First-principles data

crystal	symmetry	system	theory	remark	result	measured
Cu4Au3Al	Immm	-	r2SCAN	-	elastic tensor component C44 59.0 GPa; elastic tensor component C55 70.0 GPa; elastic tensor component C66 63.4 GPa	-
Cs2NaCmCl6	#225	-	r2SCAN+rVV10	-	Cs 5p orbital occupancy per atom 6.0; cesium 5p band centre (filled states only, valence band top at zero) -6.40 eV; per-atom curium 6d orbital population (occupied states) 1.8; per-atom curium 5f orbital population (occupied states) 7.1; ε_5f − E_VBM (Cm, occupied states) -1.06 eV; Cl 3p orbital occupancy per atom 5.6	-
C12H16O2	#14	-	r2SCAN+rVV10	-	hole mass 13° off the bc-plane normal 2.7 mₑ; b-axis hole mass mh,b 20 mₑ	-
manganese vanadium fluoride (MnVF5)	#71	-	r2SCAN+U	-	heat of formation -3.1 eV atom⁻¹	-
tantalum nickel boride (Ta2Ni21B6)	#225	-	r2SCAN	-	average vibrational frequency of the tantalum atoms 120 cm⁻¹; average vibrational frequency of the nickel atoms 220 cm⁻¹; average vibrational frequency of the boron atoms 508 cm⁻¹	-
La2PdAu3Al4	P-4m2	-	r2SCAN	-	average volume per atom 21 Å³/atom	-
Cu16Zn8TiSi7Te16S16	#3	-	r2SCANh	-	calculated SOC-corrected band gap 1.39 eV; calculated density 5.12 g cm⁻³; E_hull (compound itself excluded from the hull) 56 meV per atom	-
KTA (potassium titanyl arsenate)	-	-	PBE0	-	calculated smallest direct gap 5.80 eV	optical gap 3.29 eV (along a, polarized transmission)
cesium hexafluoroarsenate	#148	-	r2SCAN	-	self-trapped hole (STH) binding energy 1.56 eV; ε_STH − ε_VBM 3.91 eV	-
LiCdBi	Cmcm	-	r2SCAN+rVV10	-	average volume per atom 24 Å³/atom	-
In7P6As	Imm2	S substituting for P (site 3 of 3), 1 in 12	SevenNet-0+D3(BJ) (machine-learned potential)	-	ΔE_sub -0.9 eV	-
Al2GeSe	I-42d	Ge vacancy	DD-RSH-CAM	further charges may be stable	E(2+/0) - E_VBM 0.43 eV; E_CBM - E(2+/0) 1.46 eV; E(0/2-) - E_VBM 1.24 eV; E_CBM - E(0/2-) 0.65 eV	-